Simulation summary

PET-OMAD-S (machine-learned potential) gives half-Heusler BiNiY (ε_biax = -1.5% in the (001) plane) a strain-induced change in total energy of 6.378 meV/atom and a mean in-plane stress (negative in compression) of -3.226 GPa.
r2SCAN+rVV10 predicts that Fe2RbSe3 [Cmcm] has a volume of 25.9 Å3/atom.
DFT (PBE) predicts that Ba2Ge [P42/mnm] has a volume of 51.3 Å3/atom. Experimentally, Ba2Ge (Pnma) has a volume of 38.42 Å³/atom (diffraction).
r2SCAN+U predicts that potassium monoferrite (KFeO2) [I-42d] has a density of 3.35 g/cc.